Simulation summary

InS$_2$H (Pmn2$_1$, No. 31) by a learned potential, harmonic, on a structure that the potential relaxed and DFT didn't -> lowest zone-center optical phonon frequency (MLIP, imaginary shown as negative) 58 cm^-1, highest Γ-point phonon frequency without LO-TO splitting (machine-learning potential) 2445 cm^-1, minimum phonon frequency over cell-doubling q-points with a machine-learned interatomic potential (negative values denote imaginary frequencies) 33 cm^-1, largest imaginary phonon frequency from a machine-learning potential (given as negative, 0 if none) 0 cm^-1, maximum phonon frequency (machine-learning potential) 2489 cm^-1, first moment of the normalised phonon DOS from a machine-learned potential 445 cm^-1
Y$_9$Rb$_2$Se$_9$ (I4/mmm, No. 139) by PET-MAD, harmonic (on a structure that the potential relaxed and DFT didn't) -> lowest zone-center optical phonon frequency (MLIP, imaginary shown as negative) 8 cm^-1, highest Γ-point phonon frequency without LO-TO splitting (machine-learning potential) 215 cm^-1, minimum phonon frequency over cell-doubling q-points with a machine-learned interatomic potential (negative values denote imaginary frequencies) -48 cm^-1, largest imaginary phonon frequency from a machine-learning potential (given as negative, 0 if none) -48 cm^-1, maximum phonon frequency (machine-learning potential) 215 cm^-1
full-Heusler MnNi$_2$Ge by a learned potential, harmonic, on a structure that the potential relaxed and DFT didn't -> lowest zone-center optical phonon frequency (MLIP, imaginary shown as negative) 147 cm^-1, highest Γ-point phonon frequency without LO-TO splitting (machine-learning potential) 254 cm^-1, minimum phonon frequency over cell-doubling q-points with a machine-learned interatomic potential (negative values denote imaginary frequencies) 69 cm^-1, largest imaginary phonon frequency from a machine-learning potential (given as negative, 0 if none) 0 cm^-1, maximum phonon frequency (machine-learning potential) 271 cm^-1, first moment of the normalised phonon DOS from a machine-learned potential 168 cm^-1
KCs$_2$OI (Cmcm, No. 63) by a learned potential, harmonic, on a structure that the potential relaxed and DFT didn't -> lowest zone-center optical phonon frequency (MLIP, imaginary shown as negative) 24 cm^-1, highest Γ-point phonon frequency without LO-TO splitting (machine-learning potential) 355 cm^-1, minimum phonon frequency over cell-doubling q-points with a machine-learned interatomic potential (negative values denote imaginary frequencies) -15 cm^-1, largest imaginary phonon frequency from a machine-learning potential (given as negative, 0 if none) -15 cm^-1, maximum phonon frequency (machine-learning potential) 355 cm^-1
AlMg (Pm$\bar{3}$m, No. 221) by a learned potential, harmonic, on a structure that the potential relaxed and DFT didn't -> lowest zone-center optical phonon frequency (MLIP, imaginary shown as negative) 263 cm^-1, highest Γ-point phonon frequency without LO-TO splitting (machine-learning potential) 263 cm^-1, minimum phonon frequency over cell-doubling q-points with a machine-learned interatomic potential (negative values denote imaginary frequencies) -84 cm^-1, largest imaginary phonon frequency from a machine-learning potential (given as negative, 0 if none) -84 cm^-1, maximum phonon frequency (machine-learning potential) 291 cm^-1
Sr4IrPt3 (P63/mmc) by a learned potential, harmonic, on a structure that the potential relaxed and DFT didn't -> lowest zone-center optical phonon frequency (MLIP, imaginary shown as negative) 38 cm^-1, highest Γ-point phonon frequency without LO-TO splitting (machine-learning potential) 199 cm^-1, minimum phonon frequency over cell-doubling q-points with a machine-learned interatomic potential (negative values denote imaginary frequencies) 29 cm^-1, largest imaginary phonon frequency from a machine-learning potential (given as negative, 0 if none) 0 cm^-1, maximum phonon frequency (machine-learning potential) 199 cm^-1, first moment of the normalised phonon DOS from a machine-learned potential 103 cm^-1
Li2Hg (P6222) by a learned potential, harmonic, on a structure that the potential relaxed and DFT didn't -> lowest zone-center optical phonon frequency (MLIP, imaginary shown as negative) -33 cm^-1, highest Γ-point phonon frequency without LO-TO splitting (machine-learning potential) 364 cm^-1, minimum phonon frequency over cell-doubling q-points with a machine-learned interatomic potential (negative values denote imaginary frequencies) -23 cm^-1, largest imaginary phonon frequency from a machine-learning potential (given as negative, 0 if none) -33 cm^-1, maximum phonon frequency (machine-learning potential) 390 cm^-1
TiMgSrO$_4$ (P4/nmm, No. 129) by PET-MAD, harmonic, on a structure that the potential relaxed and DFT didn't -> lowest zone-center optical phonon frequency (MLIP, imaginary shown as negative) -142 cm^-1, highest Γ-point phonon frequency without LO-TO splitting (machine-learning potential) 694 cm^-1, minimum phonon frequency over cell-doubling q-points with a machine-learned interatomic potential (negative values denote imaginary frequencies) -137 cm^-1, largest imaginary phonon frequency from a machine-learning potential (given as negative, 0 if none) -142 cm^-1, maximum phonon frequency (machine-learning potential) 783 cm^-1
ZrCaF$_6$ (C2/m, No. 12) by a learned potential, harmonic, on a structure that the potential relaxed and DFT didn't -> lowest zone-center optical phonon frequency (MLIP, imaginary shown as negative) 70 cm^-1, highest Γ-point phonon frequency without LO-TO splitting (machine-learning potential) 606 cm^-1, minimum phonon frequency over cell-doubling q-points with a machine-learned interatomic potential (negative values denote imaginary frequencies) -36 cm^-1, largest imaginary phonon frequency from a machine-learning potential (given as negative, 0 if none) -36 cm^-1, maximum phonon frequency (machine-learning potential) 674 cm^-1 [measured: ZrCaF6 (Fm-3m): highest zone-centre phonon 637 cm⁻¹ (powder, 295 K, micro-Raman)]
KBF$_4$ (I$\bar{4}$2m, No. 121) by a learned potential, harmonic, on a structure that the potential relaxed and DFT didn't -> lowest zone-center optical phonon frequency (MLIP, imaginary shown as negative) 64 cm^-1, highest Γ-point phonon frequency without LO-TO splitting (machine-learning potential) 1077 cm^-1, minimum phonon frequency over cell-doubling q-points with a machine-learned interatomic potential (negative values denote imaginary frequencies) -18 cm^-1, largest imaginary phonon frequency from a machine-learning potential (given as negative, 0 if none) -18 cm^-1, maximum phonon frequency (machine-learning potential) 1164 cm^-1
Pb$_7$Li$_4$ (Immm, No. 71) by a learned potential, harmonic, on a structure that the potential relaxed and DFT didn't -> lowest zone-center optical phonon frequency (MLIP, imaginary shown as negative) 24 cm^-1, highest Γ-point phonon frequency without LO-TO splitting (machine-learning potential) 306 cm^-1, minimum phonon frequency over cell-doubling q-points with a machine-learned interatomic potential (negative values denote imaginary frequencies) 16 cm^-1, largest imaginary phonon frequency from a machine-learning potential (given as negative, 0 if none) 0 cm^-1, maximum phonon frequency (machine-learning potential) 309 cm^-1, first moment of the normalised phonon DOS from a machine-learned potential 119 cm^-1
TiGeSb (P4/nmm, No. 129) by a learned potential, harmonic, on a structure that the potential relaxed and DFT didn't -> lowest zone-center optical phonon frequency (MLIP, imaginary shown as negative) 102 cm^-1, highest Γ-point phonon frequency without LO-TO splitting (machine-learning potential) 270 cm^-1, minimum phonon frequency over cell-doubling q-points with a machine-learned interatomic potential (negative values denote imaginary frequencies) 66 cm^-1, largest imaginary phonon frequency from a machine-learning potential (given as negative, 0 if none) 0 cm^-1, maximum phonon frequency (machine-learning potential) 273 cm^-1, first moment of the normalised phonon DOS from a machine-learned potential 174 cm^-1